tetragonal Ag2HgS4Si (No. 121), nitrogen substitutional on sulfur (N(S)), under the most favorable growth conditions for the defect / r2SCAN with HSE06 band edges / formation energy (E_F = E_g/2) 2.87 eV
tetragonal Al4HfNi2Zn (No. 139) / r2SCAN / elastic stiffness C11 243 GPa / elastic stiffness C12 66.2 GPa / elastic stiffness C13 88.7 GPa / elastic stiffness C33 227 GPa / elastic stiffness C44 96.6 GPa / elastic stiffness C66 89.4 GPa
trigonal AgBaF6In (No. 149) / r2SCAN / EFG tensor eigenvalue V_zz for In 1.13 ×10²¹ V/m² / indium electric field gradient (EFG) asymmetry parameter 0.00 / absolute value of the nuclear quadrupole coupling constant of indium 21.1 MHz / max. NQR freq. (In) 3.52 MHz / EFG tensor eigenvalue V_zz for F 6.38 ×10²¹ V/m² / fluorine electric field gradient (EFG) asymmetry parameter 0.68
PaS2I (Pmmn), at 600 K / r2SCAN+rVV10 / median speed of the phonons responsible for heat conduction along the easiest heat-flow direction 1.4 km s⁻¹ / κ-weighted median phonon lifetime for transport along the most conductive direction 7.0 ps
tetragonal Ni2PdZr (No. 123) / r2SCAN / optical absorption per unit volume of a small spherical particle in water between 400 and 700 nm 7.4 μm²/μm³ / optical absorption per unit volume of a small spherical particle in water between 700 and 1350 nm 1.5 μm²/μm³
orthorhombic NiScZn2 (No. 63) / r2SCAN / orbital-resolved DOS at E_F for Sc 3d (eV⁻¹ per Sc atom) 0.86 / orbital-resolved DOS at E_F for Ni 3d (eV⁻¹ per Ni atom) 0.41 / orbital-resolved DOS at E_F for Zn 3d (eV⁻¹ per Zn atom) 0.014
CsRb(IO3)2 (Pm) / r2SCAN / distance between the nearest iodine and oxygen atoms 1.81 Å / distance between the nearest rubidium and oxygen atoms 3.11 Å / distance between the nearest cesium and oxygen atoms 3.21 Å
orthorhombic AsPd2 (No. 36), electrons as charge carriers / r2SCAN + spin-orbit coupling (remark: The undoped crystal's own electrons and holes change the coefficient by 10 μV/K or more up to 10²¹ per cm³ at 300 K, up to 10²¹ at 600 K and up to 10²¹ at 900 K, and the second set's often at heavier doping and lower temperature too. Those values hang on the overlap, and on giving electrons and holes the same relaxation time. r2SCAN can close a real gap. HSE06 gives these bands no gap) / thermoelectric power (TEP) at 300 K with doping of 1e+18 per cubic centimetre -8 μV/K / thermoelectric power (TEP) at 300 K with doping of 1e+19 per cubic centimetre -8 μV/K / thermoelectric power (TEP) at 300 K with doping of 1e+20 per cubic centimetre -8 μV/K / thermoelectric power (TEP) at 300 K with doping of 1e+21 per cubic centimetre -5 μV/K
tetragonal Bi2GeIn4S (No. 121) / PET-MAD-S 1.6 (machine-learned potential) / softest optical mode frequency at q = 0 (negative if unstable) 40.00 cm⁻¹
Fe2VSi (Fm-3m) / r2SCAN / mean linear expansion coefficient α at 1000 K 9.6 10⁻⁶/K / mean linear expansion coefficient α at 1300 K 9.7 10⁻⁶/K
hexagonal BaGeO6Te (No. 188) / r2SCAN / distance between the nearest germanium and oxygen atoms 1.91 Å / distance between the nearest tellurium and oxygen atoms 1.93 Å / distance between the nearest barium and oxygen atoms 2.69 Å
M-type holmium orthotantalate, oxygen-site vacancy (V(O)), 8f (0.24, 0.47, 0.21), growth conditions giving the lowest defect formation energy / r2SCAN with HSE06 band edges / ΔE_f(q = +2) with the Fermi energy at the VBM -5.59 eV / ΔE_f(q = +1) with the Fermi energy at the VBM -2.10 eV / ΔE_f(q = 0) with the Fermi energy at the VBM 1.75 eV / ΔE_f(q = -1) with the Fermi energy at the VBM 6.86 eV / ΔE_f(q = -2) with the Fermi energy at the VBM 12.47 eV
tetragonal CrRh6Ti (No. 123) / r2SCAN + spin-orbit coupling / m_L(Ti) with spins along the c direction -0.005 μ_B / Ti orbital moment for magnetization along the a axis -0.006 μ_B
4H-carborundum, silicon-site vacancy neighboring a boron substitutional on silicon (V(Si)–B(Si)) / HSE06 (remark: B_Si–v_Si can rearrange into a lower defect; v_Si can rearrange into a lower defect) / complex binding energy for (B(Si)–V(Si)) (q = -1) from B(Si) (q = -1) + V(Si) (q = 0) (positive if bound) 0.21 eV / complex binding energy for (B(Si)–V(Si)) (q = -2) from B(Si) (q = -1) + V(Si) (q = -1) (positive if bound) -0.27 eV / complex binding energy for (B(Si)–V(Si)) (q = -3) from B(Si) (q = -1) + V(Si) (q = -2) (positive if bound) -0.52 eV
TeOF2 (P21) / r2SCAN / largest linear electro-optic coefficient 14.1 pm/V / (n³r)_max 72.9 pm/V / highest n³r normalized by the relative permittivity in the field direction 5.61 pm/V
cubic B6Co21Re2 (No. 225) / r2SCAN / bulk modulus 265 GPa
amorphous Ga–Si–Te–Se (13 at.% Ga, 16 at.% Si, 56.1 at.% Te and 14.9 at.% Se) / r2SCAN+D3 (remark: a learned potential made the glass) / formation energy -0.142 eV/atom
tetragonal KLaNaNbO5 (No. 129) / DD-r2SCANH with spin-orbit coupling / calculated band gap 6.42 eV
BaSrSi (Pnma) / r2SCAN / VRH shear modulus G 16.80 GPa / VRH Young's modulus 42.30 GPa / VRH Poisson's ratio 0.259 / longitudinal sound speed in the polycrystalline material 3.651 km s⁻¹ / transverse sound velocity v_t of the polycrystalline aggregate 2.083 km s⁻¹
PdAu4Ag (F-43m) / PBEsol / E_f 0.15 eV/atom
Au6Al2Ge (C2/m) / r2SCAN / EFG tensor eigenvalue V_zz for Al 1.85 ×10²¹ V/m² / aluminum electric field gradient (EFG) asymmetry parameter 0.21 / absolute value of the nuclear quadrupole coupling constant of aluminum 6.56 MHz / max. NQR freq. (Al) 1.95 MHz / EFG tensor eigenvalue V_zz for Ge 7.03 ×10²¹ V/m² / germanium electric field gradient (EFG) asymmetry parameter 0.20
tetragonal Cu2I4Mn (No. 121) / MACE-MPA-0 (machine-learned potential) / VRH shear modulus G 9.21 GPa / VRH Young's modulus 23.19 GPa / maximum phonon frequency at Γ (simulation cell) 181.3 cm⁻¹ / VRH Poisson's ratio 0.259 / longitudinal sound speed in the polycrystalline material 2.410 km s⁻¹ / transverse sound velocity v_t of the polycrystalline aggregate 1.374 km s⁻¹
orthorhombic Ge5Ho2Ru3 (No. 72) / r2SCAN / average Bader volume per Ho atom 15.9 Å3 / average Bader volume per Ru atom 18.9 Å3 / average Bader volume per Ge atom 17.0 Å3
orthorhombic dizinc stannate (Zn2SnO4) (No. 65) / r2SCAN (remark: without LO-TO splitting) / highest-frequency Γ mode without LO–TO splitting 660 cm⁻¹; vs experiment: Zn2SnO4 (inverse spinel, Fd-3m): highest zone-centre phonon 667 cm⁻¹ (ceramic, 300 K, Raman spectroscopy)